Simulation summary

When ZrGe3O8 (C2/m) is calculated with WC (remark: doubtful: it includes the strain energy of another functional's geometry), the formation energy is -2.11 eV/atom.
We ran AM05 on WNbAs2P2 (No. 8) (remark: doubtful: it includes the strain energy of another functional's geometry) and found that its formation energy is -0.44 eV/atom.
We ran r2SCAN on Mg3Pt2Ag (No. 65) and found that its formation energy is -0.68 eV/atom.
We ran HSE06 on SrNi2Al9 (No. 191) (remark: doubtful: it includes the strain energy of another functional's geometry) and found that its formation energy is -0.41 eV/atom.
When ordered Cd0.4Hg0.6Te (No. 119) is calculated with PBEsol, the formation energy is -0.23 eV/atom.
In experiments on ScAs (Fm-3m), the formation enthalpy is -268 kJ/mol (298 K). We ran WC on CsCl-type scandium arsenide and found that its formation energy is -0.95 eV/atom.
We ran r2SCAN on indium borate (No. 62) and found that its formation energy is -2.24 eV/atom.
When PbWS2Se2 (C2/m) is calculated with LDA (remark: doubtful: it includes the strain energy of another functional's geometry), the formation energy is -0.33 eV/atom.
We ran vdW-DF-cx on tetradymite-type Sb2SeTe2 (No. 166) and found that its formation energy is -0.21 eV/atom.
We ran r2SCAN on RbCsAg3AuP2 (No. 8) and found that its formation energy is -0.29 eV/atom.
When Sc10CoRu (No. 2) is calculated with HSE06, the formation energy is -0.24 eV/atom.
We ran r2SCAN on Ca3CdO4 (No. 47) and found that its formation energy is -2.76 eV/atom.
When Ga2S3 (Cc) is measured, the formation enthalpy is -516 kJ/mol (298 K, thermochemical tables). We ran r2SCAN on gallium(III) sulfide (No. 44) and found that its formation energy is -0.81 eV/atom.
When Y2Sc2ZrP3 (No. 62) is calculated with r²SCAN+rVV10, the formation energy is -1.32 eV/atom.
Experiment gives ZnTe (zincblende (B3), F-43m) a formation enthalpy of -120 kJ/mol (298 K). When sphalerite zinc telluride (spin-paired calculation) is calculated with r2SCAN, the formation energy is -0.57 eV/atom.
We ran r2SCAN on Y3Mg3PtZn2 (No. 189) and found that its formation energy is -0.53 eV/atom.